Computed values

At the HSE06+D3 level, CdCl2·H2O (#2) shows a calculated band gap of 4.95 eV.

At the HSE06 hybrid DFT level, Os2GdLaP2O2 (#99) shows a calculated band gap of 0.00 eV.

According to r²SCAN+U, WSnFeO6 (#15) has a calculated band gap of 1.50 eV.

At the HSE06 hybrid DFT level, AlScCO (#166) shows a calculated band gap of 1.18 eV.

At the vdW-DF2 level, Ba2TiO4 (P21/c) shows a calculated band gap of 4.06 eV.

According to HSE06 hybrid DFT, germanium monosulfide (#186) has a calculated band gap of 2.58 eV. In experiments on GeS (Pnma), the band gap is 1.59 eV (single crystal, room-temperature absorption).

According to HSE06 hybrid DFT, SnGe2Te3 (#156) has a calculated band gap of 0.00 eV.

At the HSEsol level, alpha-calcium (uniaxially strained by +3% along [111], zero transverse strain) shows a calculated band gap of 0.00 eV. When unstrained Ca (fcc, Fm-3m) is measured, the band gap is 0 eV (a metal, no gap).